Table 9. First ionization potential of some elements
Element	IE (eV)
europium (Eu)	5.67
lanthanum (La)	5.58